Q: What does r2SCAN+rVV10 give for RbTaOBr₂Cl₂ [C2, No. 5]?
A: The size of the Cl NMR quadrupolar coupling CQ is 18.3 MHz and the highest pure quadrupole resonance frequency of chlorine is 9.33 MHz.

Task: estimate the LDA+U result for Sr3Zn3BiAs2H3 [R3].
Answer: reciprocal of the direction-averaged inverse hole effective mass 0.399 m0 and ΔE_mix vs. P3m1 SrZnBiH and P3m1 SrZnAsH 11.26 meV atom⁻¹

Q: What does r2SCAN give for MnP-type platinum monosilicide?
A: The free-carrier plasma frequency is 4.84 eV, the RMS Fermi velocity is 7.84 ×10⁵ m/s, the ρ0 × λ is 17.1 ×10⁻¹⁶ Ω m², the minimum plasma energy ħω_p is 4.58 eV, the plasma frequency along the direction where it is highest is 4.99 eV and the ρ0λ along the best axis is 15.4 ×10⁻¹⁶ Ω m².
In experiments on PtSi (Pnma), the plasma energy is 3.69 eV (film, IR ellipsometry).

Q: What does r2SCAN give for scheelite-type lutetium lithium fluoride?
A: The size of the Lu NMR quadrupolar coupling CQ is 458 MHz, the highest pure quadrupole resonance frequency of lutetium is 98.1 MHz, the F-site Vzz is -3.67 ×10²¹ V/m² and the asymmetry parameter of the electric field gradient at F is 0.57.